DFT results

DFT (r2SCAN) predicts that CaGa4O7 (space group C2/c) has an ε(0) of 10.0. DFT (PBEsol) predicts that YNiSi (space group Pnma) (compare: structure) has a band gap calculated with the PBEsol functional of 0.00 eV. DFT (LDA) gives TiW2TaC4 (space group P2/m) (remark: doubtful: it includes the strain energy of another functional's geometry) a ΔE_f of -0.38 eV/atom. r2SCAN+rVV10 predicts that Tl2U2TiS6 (space group C2/m) has a density of states at the Fermi level with spin-orbit coupling of 0.36 per eV per atom. DFT (PBEsol) predicts that FePO (space group P2_1/c) (remark: without LO-TO splitting) has a top zone-centre optical mode of 639 cm⁻¹. r2SCAN+rVV10 predicts that PtInTe4 (space group C2/m) has a reflectivity (450 nm) of 55 %, a reflectivity (550 nm) of 59 %, a reflectivity (633 nm) of 58 % and a reflectivity (650 nm) of 58 %. Measurements on PdGeS3 (monoclinic) find a density of 4.298 g/cm³ (X-ray density). r2SCAN+rVV10 predicts that PdGeS3 (space group C2/m) has a shear modulus of 14.4 GPa, a Young's modulus E of 37.0 GPa, a Poisson's ratio (μ) of 0.29, a mass density of 4.27 g/cm3, a bulk modulus of elasticity of 23.1 GPa and a universal elastic anisotropy (A_U) of 5.1. optB86b-vdW predicts that HfTe3 (space group P21/m) has a volume per atom of 28.7 Å³/atom. DFT (r2SCAN) predicts that Al2TiO5 (aluminium titanate) (space group Pnnm) (at 10 gigapascals) (remark: doubtful) has a direction-averaged hole mass m_h (harmonic mean) of 3.326 m0. DFT (r2SCAN) predicts that the (101) surface of WMo4Si3 (space group I4/mcm) (4.4 Å film) has a vacuum work function of 4.51 eV. DFT (r2SCAN) gives RuSn2 (space group I4/mcm) a principal component of the electric field gradient at the ruthenium site of -1.83 ×10²¹ V/m², an electric field gradient asymmetry η at the ruthenium nucleus of 0.00, an abs(C_Q) for Ru of 20.4 MHz, a position of the highest-frequency peak in the ruthenium NQR spectrum of 6.11 MHz, a principal component of the electric field gradient at the tin site of -11.9 ×10²¹ V/m² and an electric field gradient asymmetry η at the tin nucleus of 0.30. In experiments on Mg2Si (Fm-3m), the smallest direct gap is 2.17 eV (roughly, at 77 K, by reflectivity). G0W0@PBE predicts that antifluorite magnesium silicide (based on the r2SCAN crystal structure) has a calculated direct gap E_g^dir of 2.42 eV. DFT (r2SCAN) predicts that LaRu2GeP (space group I4mm) has a D(E_F) of 0.46 per eV per atom. DFT (r2SCAN) gives Sr2Au2Al3 (space group C2/m) a hyperbolic bandwidth of 0.00 eV and a ⟨ε_2^inter⟩ (800–2500 nm) of 29. DFT (r2SCAN) gives Ag2Au (space group I4/mmm) an average volume of silver atoms by Bader partitioning of 16.5 Å^3 and an average volume of gold atoms by Bader partitioning of 19.0 Å^3. DFT (PBEsol) predicts that Co3Cu7 (space group Cm) has a mass density of 9.331 g/cm3, a mean nearest-neighbour (NN) spacing of 2.454 Å, an a-axis lattice constant of 15.40 Å, a lattice parameter b of 2.488 Å, a lattice parameter c of 5.956 Å and a lattice angle β of the conventional cell of 104.2 °. r2SCAN with HSE06 band edges gives a missing zinc atom (VZn) in ordered ZnSiSb0.5As1.5 (space group C2) (Δμ at the growth limit of lowest defect ΔH_f) an E_form at the VBM (q = 0) of 2.24 eV, an E_form at the VBM (q = -1) of 2.32 eV and an E_form at the VBM (q = -2) of 2.70 eV. DFT (r2SCAN) gives DyNiGa4 (space group Cmcm) a Ni–Ga nearest-neighbor distance of 2.32 Å, a nearest-neighbour Ga–Ga distance of 2.58 Å and a Dy–Ga nearest-neighbor distance of 2.88 Å. DFT (r2SCAN) predicts that RbPd2H (space group Fd-3m) has an E_above_hull of 0.0 meV/atom, a cohesive energy per atom of 3.02 eV/atom and a mass density of 6.96 g/cm3. r2SCAN + spin-orbit coupling predicts that Ti4NbCo5 (space group P4/mmm) has a Nb orbital moment for magnetization along the c axis of -0.010 μB and an orbital moment per Nb atom (M ∥ a) of -0.011 μB. DFT (r2SCAN) predicts that Ti3GeC (space group Pnma) has an ε″ (interband, 3 eV) of 14 and an ε″ (interband, 5 eV) of 11. r2SCAN+rVV10 gives C4H8CdCl2N8 (space group P2_1/c) a m_e* at 4° from c of 0.81 m0, a m_e* at 4° from the (100) plane normal of 0.91 m0 and an electron effective mass along [010] of 1.3 m0. r2SCAN+U shifted to the HSE06 gap gives TiMo(PO4)3 (space group R3c) a calculated optical absorption onset relative to E_g of 0.11 eV, a threshold energy for direct absorption of 10 per micrometer of 3.17 eV, a direct absorption coefficient at 589 nm of 0.00 per μm and an ideal solar cell efficiency for a 0.5 μm thick absorber with direct absorption only of 8.4 %. PET-OMAD-S (machine-learned potential) predicts that Mo2GeSi3 (space group P4/nmm) has a frequency of the lowest Γ-point optical mode (negative values denote imaginary frequencies) of 157.5 cm⁻¹. DFT (r2SCAN) predicts that YPd2P2 (space group I4/mmm) has an ε″ (interband, 0.5 eV) of 11, an ε″ (interband, 0.75 eV) of 12, an ε″ (interband, 1 eV) of 30, an ε″ (interband, 1.25 eV) of 23, an ε″ (interband, 1.5 eV) of 17 and an ε″ (interband, 2 eV) of 11. r2SCAN+rVV10 shifted to the HSE06 gap predicts that Ca2ICl3 (space group C2/m) has an index of refraction for 589 nm light polarized perpendicular to the bc-plane of 1.75, a refractive index at 589 nm for light polarized along c of 1.78 and a refractive index n_b at 589 nm of 1.79. r2SCAN + spin-orbit coupling gives HfFe4Sn (space group F-43m) an orbital moment per Hf atom (M ∥ a) of -0.039 μB, an orbital moment per Fe atom (M ∥ a) of 0.052 μB and an orbital moment per Sn atom (M ∥ a) of 0.004 μB. r2SCAN+U predicts that Co3Al2Si3O12 garnet has a calculated direct gap E_g^dir of 3.85 eV. r2SCAN+rVV10 predicts that Na3BiO(OH)4·2H2O (space group P-1) has a band gap pressure coefficient of 59.3 meV/GPa, a calculated band gap volume deformation potential of -1.94 eV, a calculated volume deformation potential of the minimum direct band gap of -2.02 eV and a bulk modulus of elasticity of 32.7 GPa. N12 gives a neutral hydrogen interstitial (H_i) in TaW2B4 (space group Immm) (35-site supercell) a N(E) within ~0.4 eV of E_F of 0.332 states/eV per atom. DFT (r2SCAN) predicts that G-phase Ta6Fe16Si7 (space group Fm-3m) has a calculated energy gap including spin-orbit interaction of 0.00 eV. r2SCAN+rVV10 predicts that Sc2NCl2 (space group R-3m) has a sliding energy barrier of 0.95 meV/Å² and an interlayer slip barrier (harder-to-shear interface if there are two) of 0.95 meV/Å².